DFT results

r2SCAN+rVV10 with HSE06 band edges run on R-3m SrZrN2(10-14) on Pnma LaScO3(111) finished: VBO (SrZrN2 relative to LaScO3) = 2.15 eV, CBO (SrZrN2 relative to LaScO3) = -2.54 eV
r2SCAN+rVV10 run on trigonal indium titanium sulfide InTi3S6 [P-3m1] finished: density = 3.80 g/cm³
r2SCAN with HSE06 band edges run on cubic ordered GaAs0.75P0.25 [P-43m], C_As finished: transition level ε(0/-1) measured from the VBM = 0.04 eV, transition level ε(0/-1) measured down from the CBM = 1.63 eV
r2SCAN+rVV10 run on trigonal rubidium sodium thorium bromide RbNaThBr6 [P-31c] finished: main component Vzz of the EFG tensor at Br = 6.73 ×10²¹ V/m², Br quadrupolar asymmetry parameter ηQ = 0.44, absolute value of the nuclear quadrupole coupling constant of bromine = 50.2 MHz, highest Br NQR frequency = 25.9 MHz
r2SCAN+rVV10 run on trigonal CsCuIF [P3m1] finished: absolute value of the nuclear quadrupole coupling constant of copper = 21.4 MHz, highest Cu NQR frequency = 10.7 MHz, main component Vzz of the EFG tensor at I = -26.6 ×10²¹ V/m², I quadrupolar asymmetry parameter ηQ = 0.00, absolute value of the nuclear quadrupole coupling constant of iodine = 442 MHz, highest I NQR frequency = 133 MHz
r²SCAN run on SrLa2HfO6 [R3] finished: Pugh's ductility index (B/G) = 2.26, longitudinal speed of sound = 5.15 km/s, shear wave velocity = 2.72 km/s, mean sound velocity vm = 3.04 km/s, Debye temperature = 360 K, minimal lattice thermal conductivity (k_min) = 0.93 W/m·K
r2SCAN+U run on monoclinic magnesium manganese oxide Mg4MnO5 [C2/m], 300 K finished: wavenumber below which modes carry 50% of the heat in a polycrystal with 100 nm grains = 174 cm-1, wavenumber below which modes carry 90% of the heat in a polycrystal with 100 nm grains = 401 cm-1
GGA-PBEsol run on γ-MgH2 [Pbcn] finished: K0 = 49 GPa; vs measured: bulk modulus 44 GPa (295 K)